Calculated properties

Cu2ZnSnSe4 [I-42m], (100)-plane biaxial strain: +1% / HSEsol / calculated smallest direct gap: 0.355 eV [lab value: unstrained Cu2ZnSnSe4 (tetragonal (kesterite or stannite), I-4): band gap = 0.95 eV (300 K, spectroscopic ellipsometry)]
Cu2GaAlO4 [P-3m1], (0001)-plane biaxial strain: +1.2% / DFT (PBEsol) / calculated smallest direct gap: 2.059 eV
antifluorite Li2Te [Fm-3m] / PW91 / calculated smallest direct gap: 3.262 eV
SiC [P3m1], at 4.5 GPa / HSE06@PBE / calculated smallest direct gap: 3.925 eV [lab value: SiC (3C, F-43m) at ambient pressure: smallest direct gap = 6.0 eV (298 K)]